monoclinic DyAg(C2O4)(SO4)·H2O (No. 12) by r²SCAN+rVV10 → volume 12 A^3/atom
LaCo12B6 (R-3m) by DFT (r2SCAN) → magnetic moment on the lanthanum atom -0.11 μB, magnetic moment on the boron atom -0.07 μB
Cd<sub>2</sub>Zn<sub>2</sub>STe<sub>3</sub> (P3m1, trigonal) by PET-OMAD-S (machine-learned potential) → incompressibility 46 GPa
cubic barium zirconate (Pm-3m, cubic), +1.5% shear deformation between [110] and [001] by DFT (r2SCAN) (remark: without LO-TO splitting) → highest phonon wavenumber at q = 0 (without LO–TO splitting) 500 cm-1; vs experiment: unstrained BaZrO3 (cubic perovskite, Pm-3m): highest zone-centre phonon 516 cm⁻¹ (single crystal, infrared reflectivity with Kramers-Kronig analysis)
La<sub>2</sub>IrPd<sub>3</sub>Ge<sub>4</sub> (P-4m2, tetragonal) by DFT (r2SCAN) → incompressibility 124 GPa
YInTi2O7 (Imma) by evGW0@r²SCAN → computed band gap E<sub>g</sub> 2.8 eV
RbCeZnSe3 (Cmcm) by r²SCAN+rVV10 → fully spin-polarised energy range at the top of the valence band 1.53 eV, opposite-spin conduction band edge above the CBM 0.12 eV
SrMgIn<sub>6</sub> (P4/mmm, tetragonal) by DFT (r2SCAN) → abs(C<sub>Q</sub>) for Mg 3.72 MHz, position of the highest-frequency peak in the magnesium NQR spectrum 1.12 MHz
tetragonal strontium hafnate (I4/mcm, tetragonal), v<sub>O</sub>, 4a site at (0, 0, 0.25) by r²SCAN with HSE06 band edges (remark: further charges may be stable; The perfect crystal gains by a distortion that a defect or a carrier set off in another calculation, so it is probably unstable at 0 K, and these numbers are for the undistorted form) → number of unpaired electrons per defect of charge +2 0.00, number of unpaired electrons per defect of charge +1 1, number of unpaired electrons per defect of charge 0 0.00
Hf<sub>4</sub>ZnSn (P4/nmm, tetragonal), (2+2) SL by DFT (r2SCAN) → density ρ 11.91 g/cm³, mean NN distance 3.002 angstrom, unit cell dimension a 3.186 angstrom, lattice parameter c 24.67 angstrom, average nearest-neighbor distance around Sn (CN = 14) 3.361 angstrom, average nearest-neighbor distance around Zn (CN = 14) 3.112 angstrom
amorphous hafnium silicon oxide (Hf<sub>0.76</sub>Si<sub>0.24</sub>O<sub>2</sub>) by r²SCAN+rVV10 (remark: a learned potential made the glass) → density ρ 7.67 g/cm³
double perovskite Ba<sub>2</sub>ScSbO<sub>6</sub>, conduction electrons by HSE06+SOC → thermoelectric power (TEP) at 300 K with doping of 1e+18 per cubic centimetre -516 μV K⁻¹, thermoelectric power (TEP) at 300 K with doping of 1e+19 per cubic centimetre -320 μV K⁻¹, thermoelectric power (TEP) at 300 K with doping of 1e+20 per cubic centimetre -141 μV K⁻¹, thermoelectric power (TEP) at 300 K with doping of 1e+21 per cubic centimetre -41 μV K⁻¹